PET-OMAD-S (machine-learned potential) predicts that MoAs (I41md) has a Voigt–Reuss–Hill shear modulus of 68.77 GPa, a Young's modulus (Voigt–Reuss–Hill average) of 184.0 GPa, an elastic stiffness c11 of 270.8 GPa, an elastic stiffness c12 of 178.4 GPa, an elastic stiffness c13 of 144.9 GPa and an elastic stiffness c33 of 236.5 GPa.

r²SCAN gives GaMn6Rh (P4/mmm) a net spin moment of 0.0 Bohr magnetons per atom.

In the lab, unstrained GeTe (Fm-3m) shows a volume of 27.16 Å³/atom (diffraction). SevenNet-l3i5 (machine-learned potential) gives α-GeTe (R3m) (-1% uniaxial strain along [1-100]) a volume per atom of 28 Å^3/atom.

r2SCAN+rVV10 predicts that α-PtO2 (P-3m1) has a volume per atom of 11 Å^3/atom.

phonons alone in PBEsol, at 300 K gives PbTiS2 (R-3m) an electron mean free path at 300 K of 5.7 nm.

PBE+D3 gives AlIn2N3 (P3m1) a theoretical band-gap energy of 0.4 eV.

GGA-PBE gives NiSi2 (Fm-3m) (at 2 GPa) a lowest q = 0 optical phonon frequency ν_opt (minus sign if imaginary) of 309.2 cm-1.

DD-r2SCANH with spin-orbit coupling gives BaH6PtSr (C222_1) a DD-r²SCANH Eg(min. direct) − Eg(fundamental) of 0.05 eV.

r²SCAN predicts that Zn2SeTe (R3m) has a lowest q = 0 optical phonon frequency ν_opt (minus sign if imaginary) of 49.47 cm-1.

HSE gives BaCu2GeO4 (I222) a theoretical band-gap energy of 1.8 eV.

WC predicts that O6Si2Sn (C2) (remark: doubtful: it includes the strain energy of another functional's geometry) has an E_f of -2.3 eV atom⁻¹.

HSE gives mercuric fluoride (P4_2/mnm) a theoretical band-gap energy of 2.8 eV.

PET-MAD, by classical dynamics predicts that F7HfSc (Cmmm) (element: F, temperature: 800, vacancies: 0) has a log10 of the F-ion conductivity (or its upper bound) at 800 K in the defect-free crystal from MD with a universal machine-learning potential of -1.05 S/cm.

PET-OMAD-S (machine-learned potential) predicts that AlGaSb2 (R-3m) has a Voigt–Reuss–Hill shear modulus of 18.98 GPa, a Young's modulus (Voigt–Reuss–Hill average) of 51.51 GPa, an elastic stiffness c11 of 85.35 GPa, an elastic stiffness c12 of 38.86 GPa, an elastic stiffness c13 of 55.16 GPa and an elastic stiffness c33 of 71.16 GPa.

Measurements on Mg3V2O8 (orthorhombic, Cmce) find a density of 3.473 g/cm³ (calculated from X-ray cell). r²SCAN predicts that magnesium orthovanadate (R-3m) has a D_calc of 3.53 g/cc, an energy relative to the most stable decomposition products of 19 meV per atom and an atomization energy per atom of 5.68 eV atom⁻¹.

Measurements on Al4Bi2O9 (Pbam) find a density of 6220 kg/m³. HSE predicts that mullite-type Al4Bi2O9 has a theoretical smallest direct band-gap energy Eg,dir of 4.20 eV, a D_calc of 6.21 g/cc and an energy relative to the most stable decomposition products of -27 meV per atom.